Computed values

| formula | symmetry | system | method | remark | result | experiment |
|---|---|---|---|---|---|---|
| cubic CuV3N | Pm-3m | - | PBEsol+DMFT | - | coefficient of the T-linear term in the electronic heat capacity 20.470 mJ/(mol K²) | - |
| monoclinic GaZn2Pt8 | C2/m | - | DFT-r2SCAN | - | convex hull distance ΔE_hull 69 meV atom⁻¹; crystal binding energy relative to isolated atoms 5.02 eV atom⁻¹; DOS at EF 0.70 per eV per atom; band value of the electronic specific heat coefficient 18.0 mJ/(mol K²); ρ_calc 17.87 g/cm3; ΔEf with SOC -0.339 eV atom⁻¹ | - |
| tetragonal Pd4MnTi3 | P4/mmm | (110)-oriented surface, t_film = 4.4 Å | PBEsol+DMFT | - | coefficient of the T-linear term in the electronic heat capacity 30.872 mJ/(mol K²) | - |
| Hf4MnFe3 | P4/mmm | - | PBEsol+DMFT | - | coefficient of the T-linear term in the electronic heat capacity 19.880 mJ/(mol K²) | - |
| tetragonal nickel monosilicide (NiSi) | I4_1/amd | - | PBEsol+DMFT | - | coefficient of the T-linear term in the electronic heat capacity 2.714 mJ/(mol K²) | NiSi (Pnma): Sommerfeld coefficient = 1.73 mJ/(mol K²) |
| Ti2MnAu2CoAl2 | P-4m2 | - | PBEsol+DMFT | - | coefficient of the T-linear term in the electronic heat capacity 15.768 mJ/(mol K²) | - |
| tetragonal ZnPd4V | P4/mmm | - | DFT-r2SCAN | - | convex hull distance ΔE_hull 37 meV atom⁻¹; crystal binding energy relative to isolated atoms 4.12 eV atom⁻¹; DOS at EF 0.66 per eV per atom; band value of the electronic specific heat coefficient 9.36 mJ/(mol K²); ρ_calc 10.39 g/cm3 | - |
| monoclinic NiNb | P2_1/m | - | PBEsol+DMFT | - | coefficient of the T-linear term in the electronic heat capacity 6.370 mJ/(mol K²) | - |
| HfZr2TiN4 | Pmm2 | - | PBEsol+DMFT | - | coefficient of the T-linear term in the electronic heat capacity 5.752 mJ/(mol K²) | - |
| a-Sb37Te55Se8 | - | - | r²SCAN+rVV10 | a learned potential made the glass | phonon entropy at 300 K 6.03 k_B per atom; phonon zero-point energy 17.1 meV atom⁻¹ | - |
| cubic CdHo | Pm-3m | - | DFT-r2SCAN | - | convex hull distance ΔE_hull 0.0 meV atom⁻¹; DOS at EF 0.81 per eV per atom; band value of the electronic specific heat coefficient 3.82 mJ/(mol K²); ρ_calc 9.08 g/cm3 | - |
| tetragonal CuPt4CoW2 | P4/mmm | - | PBEsol+DMFT | - | coefficient of the T-linear term in the electronic heat capacity 35.232 mJ/(mol K²) | - |
| cubic SnGaIn2 | Fm-3m | - | DFT-r2SCAN | - | convex hull distance ΔE_hull 137 meV atom⁻¹; crystal binding energy relative to isolated atoms 2.59 eV atom⁻¹; DOS at EF 0.43 per eV per atom; band value of the electronic specific heat coefficient 4.08 mJ/(mol K²); ρ_calc 6.94 g/cm3; ΔEf with SOC 0.138 eV atom⁻¹ | - |
| tetragonal Al3Co4Ge | P4/mmm | - | PBEsol+DMFT | - | coefficient of the T-linear term in the electronic heat capacity 23.472 mJ/(mol K²) | - |
| orthorhombic Al5Mn6Cr | Cmmm | - | DFT-r2SCAN | - | convex hull distance ΔE_hull 17 meV atom⁻¹; crystal binding energy relative to isolated atoms 3.66 eV atom⁻¹; DOS at EF 0.49 per eV per atom; band value of the electronic specific heat coefficient 13.9 mJ/(mol K²); ρ_calc 5.23 g/cm3 | - |
| triclinic IrAgO3 | P-1 | - | DFT-r2SCAN | - | convex hull distance ΔE_hull 57 meV atom⁻¹; crystal binding energy relative to isolated atoms 4.28 eV atom⁻¹; DOS at EF 0.25 per eV per atom; band value of the electronic specific heat coefficient 2.95 mJ/(mol K²); ρ_calc 8.76 g/cm3; ΔEf with SOC -0.607 eV atom⁻¹ | - |
| Sr2Pd3Sb2 | C2/m | - | DFT-r2SCAN | - | convex hull distance ΔE_hull 121 meV atom⁻¹; crystal binding energy relative to isolated atoms 3.80 eV atom⁻¹; DOS at EF 0.39 per eV per atom; band value of the electronic specific heat coefficient 6.51 mJ/(mol K²); ρ_calc 7.27 g/cm3; ΔEf with SOC -0.794 eV atom⁻¹ | - |
| hexagonal InSc4C2As | P-6m2 | - | DFT-r2SCAN | - | convex hull distance ΔE_hull 76 meV atom⁻¹; crystal binding energy relative to isolated atoms 5.41 eV atom⁻¹; DOS at EF 0.33 per eV per atom; band value of the electronic specific heat coefficient 6.32 mJ/(mol K²); ρ_calc 4.68 g/cm3 | - |
| Mo5B3 | I4/mcm | - | DFT-r2SCAN | - | vibrational entropy at 50 K 5.6 J/(mol K); vibrational entropy at 100 K 35.2 J/(mol K); vibrational entropy at 200 K 105.6 J/(mol K); vibrational entropy at 298 K 164.0 J/(mol K); vibrational entropy at 600 K 288.0 J/(mol K); vibrational entropy at 1000 K 385.6 J/(mol K) | - |
| YHf3Pd12 | P4/mmm | - | DFT-r2SCAN | - | convex hull distance ΔE_hull 0.0 meV atom⁻¹; crystal binding energy relative to isolated atoms 5.42 eV atom⁻¹; DOS at EF 0.09 per eV per atom; band value of the electronic specific heat coefficient 3.5 mJ/(mol K²); ρ_calc 12.27 g/cm3; ΔEf with SOC -0.894 eV atom⁻¹ | - |
| tetragonal CuNi6Fe | P4/mmm | - | DFT-r2SCAN | - | convex hull distance ΔE_hull 24 meV atom⁻¹; crystal binding energy relative to isolated atoms 4.60 eV atom⁻¹; DOS at EF 0.74 per eV per atom; band value of the electronic specific heat coefficient 13.92 mJ/(mol K²); ρ_calc 9.10 g/cm3 | - |
| monoclinic PtTa2Se7 | C2/m | - | r²SCAN+rVV10 | - | convex hull distance ΔE_hull 4 meV atom⁻¹; crystal binding energy relative to isolated atoms 4.89 eV atom⁻¹; DOS at EF 0.10 per eV per atom; band value of the electronic specific heat coefficient 2.4 mJ/(mol K²); ρ_calc 8.23 g/cm3; ΔEf with SOC -0.712 eV atom⁻¹ | - |
| tetragonal Cu5ZrSc4 | P4/mmm | - | DFT-r2SCAN | - | convex hull distance ΔE_hull 13 meV atom⁻¹; crystal binding energy relative to isolated atoms 4.36 eV atom⁻¹; DOS at EF 0.64 per eV per atom; band value of the electronic specific heat coefficient 15.2 mJ/(mol K²); ρ_calc 5.75 g/cm3 | - |
| monoclinic AlAsS3 | C2/m | - | r²SCAN+rVV10 | - | vibrational entropy at 50 K 20.0 J/(mol K); vibrational entropy at 100 K 48.0 J/(mol K); vibrational entropy at 200 K 100.5 J/(mol K); vibrational entropy at 298 K 141.5 J/(mol K); vibrational entropy at 600 K 222.5 J/(mol K); vibrational entropy at 1000 K 284.5 J/(mol K) | - |